DFT results

Experimentally, MgS (Fm-3m) has a volume of 17.61 Å³/atom (diffraction). We ran PET-MAD-S 1.6 (machine-learned potential) on zincblende MgS and found that its cell volume per atom is 22.7 Å³ per atom.
When FeAu(CN)3 (space group P21/m) is calculated with DFT (r2SCAN), the formation energy from the elements is 0.42 eV atom⁻¹.
When Rb4(N3)3I (space group I4/mmm) is calculated with r²SCAN+rVV10, the ρ is 3.22 g/cc, the energy above the convex hull of competing phases is 25 meV per atom and the cohesive energy per atom is 3.85 eV atom⁻¹.
When ZrBr2 (space group Pmn21) is calculated with r²SCAN+rVV10, the cell volume per atom is 25.9 Å³ per atom.
When BaPtSn2Bi (space group I4mm) is calculated with DFT (r2SCAN), the calculated energy gap is 0.00 eV.
We ran r²SCAN+rVV10 on delafossite CuScO2 (space group R-3m) and found that its static dielectric constant κ is 12.2.
When a TaW2N3(10-10) slab (space group P-62c) (4.3 Å thin film) is calculated with SevenNet-0 (machine-learned potential), the surface energy γ is 1.65 J/m2.
We ran r²SCAN+rVV10 on CsHg2InF6 (space group I-4) and found that its ρ is 5.65 g/cc, its energy above the convex hull of competing phases is 221 meV per atom and its cohesive energy per atom is 3.14 eV atom⁻¹.
When FeGa3As4 (space group P-4m2) is calculated with r²SCAN+rVV10, the ρ is 5.29 g/cc, the energy above the convex hull of competing phases is 101 meV per atom and the cohesive energy per atom is 3.55 eV atom⁻¹.
When a sheet of Bi2BrI5 (space group Cm) (2 monolayers) is calculated with PBE+D3(BJ), the cleaving energy is 0.20 J/m2.
We ran DFT (LDA) on Sn4SSe2Te (space group Pm) and found that its directionally averaged hole effective mass (harmonic mean) is 0.932 m0.
Experiment gives NaInO2 (R-3m) a band gap of 3.9 eV (powder). We ran DFT (LDA) on NaInO2 (space group R-3m) and found that its calculated minimum direct energy gap is 2.249 eV.
We ran PET-OMAD-S+D3(BJ) (machine-learned potential) on Zn2NCl (space group P3m1) and found that its formation energy from the elements is -0.34 eV atom⁻¹.
When a sheet of VOClBr (space group Imm2) (2 monolayers) is calculated with vdW-DF-C09, the cleaving energy is 0.41 J/m2.
When ZnZrN2 (space group P-3m1) is calculated with r²SCAN+D4, the magnetic moment per atom is 0.00 μB per atom.
We ran DFT-PBE on Cs3KTe (space group Pm-3m) and found that its ρ is 2.20 g/cc, its energy above the convex hull of competing phases is 86 meV per atom, its cohesive energy per atom is 1.63 eV atom⁻¹ and its electronic density of states at the Fermi level N(EF) is 0.19 per eV per atom.